Computed values

rhombohedral F6MoV (R-3, no. 148) by r2SCAN+U -> magnetic moment 0.62 μ_B/atom
hexagonal GeLa2Pd2Sb (P-6m2, no. 187) by r2SCAN meta-GGA -> N_5d(EF) of La in states/(eV·La atom) 0.43, N_4f(EF) of La in states/(eV·La atom) 0.063, N_4d(EF) of Pd in states/(eV·Pd atom) 0.28, N_4s(EF) of Ge in states/(eV·Ge atom) 0.009, N_4p(EF) of Ge in states/(eV·Ge atom) 0.87, N_5s(EF) of Sb in states/(eV·Sb atom) 0.011
Ti4VGe3 (I4/mcm) by r2SCAN meta-GGA -> unsigned quadrupole coupling constant (QCC) of V 5.00 MHz, highest nuclear quadrupole resonance frequency of vanadium 1.07 MHz
rhombohedral SbSc2Te (R-3m, no. 166) by PET-OMat-S (machine-learned potential) -> Voigt–Reuss–Hill shear modulus 31.61 GPa, Young's modulus (Voigt–Reuss–Hill average) 81.13 GPa, single-crystal elastic constant C11 103.6 GPa, single-crystal elastic constant C12 36.42 GPa, single-crystal elastic constant C13 48.78 GPa, single-crystal elastic constant C33 86.97 GPa
orthorhombic CuRu5Y6 (Cmmm, no. 65) by r2SCAN meta-GGA -> EFG tensor eigenvalue Vzz for Cu 1.25 ×10²¹ V/m², electric field gradient asymmetry η at the copper nucleus 0.05, unsigned quadrupole coupling constant (QCC) of Cu 6.64 MHz, highest nuclear quadrupole resonance frequency of copper 3.32 MHz
orthorhombic Ga5Rh6 (Immm, no. 71) by r2SCAN meta-GGA -> modulus of rigidity 87.6 GPa, Young's modulus of elasticity 228 GPa, Poisson ratio (ν) 0.30, density 10.3 g/cm^3, modulus of hydrostatic compression 194 GPa, universal elastic anisotropy (AU) 0.01
chalcopyrite AGS, silver-on-gallium antisite defect (Ag_{Ga}), in the growth that favours it most by r2SCAN with HSE06 band edges -> formation energy at the VBM for charge state -2 3.46 eV
monoclinic AgCrSrTe3 (P21/m, no. 11) by r2SCAN+rVV10 -> E_form -0.84 eV atom⁻¹
BaY2NiO5 (Immm) by r2SCAN+U -> cell volume per atom 13.7 Å^3/atom; vs experiment: volume 13.65 Å³/atom (diffraction)
non-crystalline 70.1GeO2–29.9Nb2O5 (mol%) by r2SCAN+rVV10 (remark: a learned potential made the glass) -> density 3.720 g/cm^3, Young's modulus of elasticity 49.264 GPa, average cation coordination number 4.590, average bond distance 1.843 Å, formation energy -2.253 eV atom⁻¹
monoclinic C3Ga3Ta2Ti4 (C2/c, no. 15) by r2SCAN meta-GGA (remark: metallic, and in good metals electrons carry most of the heat) -> ratio of bulk modulus to shear modulus 1.32, longitudinal speed of sound 6.45 km/s, shear wave velocity 3.96 km/s, Debye-averaged speed of sound 4.37 km/s, Debye temperature 543 K, theoretical minimum κL 1.4 W/mK
tetragonal Bi4C3Sc10 (I4/mmm, no. 139) by r2SCAN meta-GGA -> modulus of rigidity 53.0 GPa, Young's modulus of elasticity 132 GPa, Poisson ratio (ν) 0.25, density 6.40 g/cm^3, modulus of hydrostatic compression 86.8 GPa, universal elastic anisotropy (AU) 0.52